1. NaLiCeS₃ in P2₁/m, No. 11: DFT (r2SCAN) formation energy -1.8 eV/atom
2. Ag₂Cu₂TiS₄ in I-42m, No. 121: PET-OMat-S (machine-learned potential) formation energy -0.6 eV/atom
3. ZnGa4Al7 in P-3m1: DFT (r2SCAN) formation energy 0.1 eV/atom
4. C₁₄H₁₀Cl₂Fe₂O₄Si in C2/c, No. 15: r2SCAN+rVV10 formation energy -0.3 eV/atom
5. KRbLi₂ZrTe₄ in P2, No. 3: WC formation energy -1.0 eV/atom
6. Hf₂CuAl₃ in R-3m, No. 166: DFT (r2SCAN) formation energy -0.5 eV/atom
7. La4Pt2Ga5 in P2/m: DFT (r2SCAN) formation energy -0.8 eV/atom
8. FeCoPt2 in I4/mmm: DFT (r2SCAN) formation energy -0.3 eV/atom
9. ordered In₀.₅Al₀.₅S in I2₁2₁2₁, No. 24: DFT (PBEsol) formation energy -0.7 eV/atom
10. TaPdSi in Pnma, No. 62: DFT (r2SCAN) formation energy -0.6 eV/atom
11. ZnGa2ZrN4 in P3m1, no spin: DFT (r2SCAN) formation energy -0.8 eV/atom
12. gamma-CuTi-type TiAg: OFR2 formation energy -0.1 eV/atom; vs measured: formation enthalpy -3.199 kJ/mol (powder, direct synthesis calorimetry)
13. KTlSiTe₂Se in C2/m, No. 12: r2SCAN+rVV10 formation energy -0.6 eV/atom
14. MnIr₆Zn in P4/mmm, No. 123: DFT (r2SCAN) formation energy -0.1 eV/atom
15. Mg₁₃Ag₁₂Al₄Ge₁₆ in I-43m, No. 217: DFT (PBEsol) formation energy 0.0 eV/atom
16. CaAg₂GeS₄ in I222, No. 23: SevenNet-0 (machine-learned potential) formation energy -0.7 eV/atom
17. Be₅Zr in P6/mmm, No. 191: DFT (r2SCAN) formation energy -0.3 eV/atom
18. Ba26YO26N in P-3m1: DFT (r2SCAN) formation energy -2.7 eV/atom
19. Remeika phase Sm₃Ir₄Sn₁₃: DFT (r2SCAN) formation energy -0.5 eV/atom
20. FeCo₂Pt₉ in P4/mmm, No. 123: DFT (r2SCAN) formation energy -0.2 eV/atom
21. C₁₄H₁₂Cl₂N₂O₂Os in C2/c, No. 15: r2SCAN+rVV10 formation energy -0.2 eV/atom
22. Ca₃MnGa₃Ge₂ in P-62m, No. 189: DFT (r2SCAN) formation energy -0.5 eV/atom
23. BaV(PO₄)₂ in C2/m, No. 12: r2SCAN+U formation energy -2.8 eV/atom
24. TaMoC₂ in P-6m2, No. 187, 1/1 SL: hybrid DFT (HSE06) (remark: doubtful: it includes the strain energy of another functional's geometry) formation energy -0.2 eV/atom
25. chalcopyrite ZnSnSb₂: DFT (r2SCAN) formation energy -0.1 eV/atom
26. Ba₄AgGe in C2/c, No. 15: DFT (r2SCAN) formation energy -0.3 eV/atom
27. K₂CuNbS₄ in Fddd, No. 70: HSEsol formation energy -1.2 eV/atom
28. ordered Ba₀.₂₅Ca₀.₇₅Se in P6₃/mmc, No. 194: r2SCAN+D4 (remark: doubtful: it includes the strain energy of another functional's geometry) formation energy -2.3 eV/atom
29. NaLa₂TaS₃O₃ in Pc, No. 7: BEEF-vdW (remark: doubtful: it includes the strain energy of another functional's geometry) formation energy -2.4 eV/atom
30. GdPSe₂S₂ in P-1, No. 2: r2SCAN+rVV10 formation energy -1.1 eV/atom
31. AuInSn₄ in I-4m2, No. 119: WC (remark: doubtful: it includes the strain energy of another functional's geometry) formation energy 0.0 eV/atom
32. C₁₇H₁₅BrO₃S in P-1, No. 2: r2SCAN+rVV10 formation energy -0.2 eV/atom